Simulation summary

r²SCAN run on MnRhGe [Pnma] finished: cell volume per atom = 14.9 Å³ per atom; vs experiment: MnRhGe (Ima2): volume = 14.71 Å³/atom (diffraction)
r²SCAN+rVV10 run on CuS2 (copper disulfide) [#166] finished: cell volume per atom = 16.9 Å³ per atom; vs experiment: CuS2 (P21): volume = 15.50 Å³/atom (293 K, diffraction)
r²SCAN run on PbFCl-type CaBrF [P4/nmm] finished: cell volume per atom = 20.7 Å³ per atom
r²SCAN+rVV10 run on K1 Pb2 S3 Tl1 [#2] finished: cell volume per atom = 30.1 Å³ per atom
PET-OMAD-S (machine-learned potential) run on Li1 O1 Rb1 [#129] (remark: doubtful: it relaxed to a cell whose proportions differ from the given one's by over 8%) finished: cell volume per atom = 17.3 Å³ per atom; vs experiment: Li1 O1 Rb1 (Pnma): volume = 17.11 Å³/atom (diffraction)
BLYP run on B2 CoAl [Pm-3m], +2.25% uniaxial strain along [110] finished: cell volume per atom = 12.1 Å³ per atom
r²SCAN+rVV10 run on rock-salt europium sulfide finished: cell volume per atom = 24.8 Å³ per atom; vs experiment: volume = 26.58 Å³/atom (diffraction)
r²SCAN run on Al1 N3 Ti4 [#187] finished: cell volume per atom = 11.4 Å³ per atom; vs experiment: Al1 N3 Ti4 (P63/mmc): volume = 11.33 Å³/atom (diffraction)
GGA-PBE run on Cu3Sn [P63/mmc] finished: cell volume per atom = 15.1 Å³ per atom; vs experiment: Cu3Sn (Cmcm): volume = 14.27 Å³/atom (293 K, diffraction)
GGA-PBEsol run on Ga1 N2 Y1 [#115], -2% biaxial strain in the (001) plane finished: cell volume per atom = 14.2 Å³ per atom
r²SCAN+rVV10 run on HgTlSi7As [P3m1] finished: cell volume per atom = 22.9 Å³ per atom
r²SCAN run on Ag1 Te2 Y1 [#166] finished: cell volume per atom = 29.3 Å³ per atom
r²SCAN run on B1 C1 Re3 [#63] finished: cell volume per atom = 11.1 Å³ per atom
PET-OMAD-S (machine-learned potential) run on Cu3 Pt1 [#221], at 6 GPa finished: cell volume per atom = 11.9 Å³ per atom
r²SCAN+U+rVV10 run on Cl5 Mn3 [#164] finished: cell volume per atom = 22.6 Å³ per atom
GGA-PBEsol run on NaMnO2 (sodium manganese dioxide) [#36] finished: cell volume per atom = 10.8 Å³ per atom; vs experiment: NaMnO2 (C2/m): volume = 10.70 Å³/atom (diffraction)
r²SCAN+rVV10 run on ThSbAs [P4/nmm] finished: cell volume per atom = 26.4 Å³ per atom
r²SCAN run on Cu1 Li3 O2 [#72] finished: cell volume per atom = 9.2 Å³ per atom
GGA-PBEsol run on Si1 W1 Zr1 [#156] finished: cell volume per atom = 17.7 Å³ per atom
r²SCAN+U run on Co1 Ge2 O6 Sr1 [#162] finished: cell volume per atom = 12.7 Å³ per atom
r²SCAN+rVV10 run on LiSH (lithium hydrosulfide) [#160] finished: cell volume per atom = 15.3 Å³ per atom; vs experiment: LiSH (Ama2): volume = 15.90 Å³/atom (diffraction)
LDA run on C2 Si1 Zr1 [#160], at 5 GPa finished: cell volume per atom = 12.5 Å³ per atom
r²SCAN+rVV10 run on γ-manganese selenide finished: cell volume per atom = 24.6 Å³ per atom; vs experiment: volume = 24.70 Å³/atom (diffraction)
GGA-PBE run on K2PdC2 [P-3m1] finished: cell volume per atom = 24.4 Å³ per atom